| compound | space group | case | method | result | measured |
|---|---|---|---|---|---|
| CO<sub>2</sub> | No. 180 | - | evGW0@r2SCAN | computed smallest direct gap 10.25 eV | - |
| Al<sub>5</sub>P<sub>3</sub>BiSb | No. 160 | - | r²SCAN | density 3.824 g/cm³; mean distance to the nearest neighbour 2.455 Å; lattice constant a 4.083 Å; lattice constant c 50.42 Å; mean distance from the Bi site to its 4 nearest neighbours 2.650 Å | - |
| Al<sub>3</sub>PAs<sub>2</sub> | No. 186 | -2% uniaxial strain parallel to [1-100] | PET-OMAD-S+D3(BJ) (machine-learned potential) | mean lattice thermal conductivity at 300 K 33.30 W/(m K); lattice thermal conductivity across the c axis at 300 K 36.44 W/(m K); lattice thermal conductivity along the c axis at 300 K 27.03 W/(m K); mean lattice thermal conductivity at 300 K with a single isotope of each element 33.30 W/(m K) | - |
| Cs<sub>2</sub>AgGa<sub>3</sub>F<sub>12</sub> | No. 166 | - | r²SCAN | mean electron mass 0.53 m_e | - |
| WO<sub>3</sub> | No. 63 | - | r²SCAN | energy of formation -2.31 eV/atom | WO3 (P21/c): formation enthalpy = -842.9 kJ/mol |
| Bi2MnSe4 | C2/m | - | r2SCAN+rVV10 | quadrupole coupling size (Mn) 12.0 MHz; highest NQR line (Mn) 3.32 MHz | - |
| Al<sub>0.3125</sub>Ga<sub>0.6875</sub>As<sub>0.5625</sub>Sb<sub>0.4375</sub>/Al<sub>0.4375</sub>Ga<sub>0.5625</sub>As<sub>0.5625</sub>Sb<sub>0.4375</sub>, pseudomorphic on InP(001) | - | - | HSE06+SOC | electron barrier from the first layer into the second 0.104 eV; hole barrier from the first layer into the second 0.056 eV; computed first layer's gap 1.130 eV; computed second layer's gap 1.291 eV | - |
| BeCdZnSe3 | Imm2 | -3.6% uniaxial strain along [010] | HSE | computed band gap 2.25 eV | - |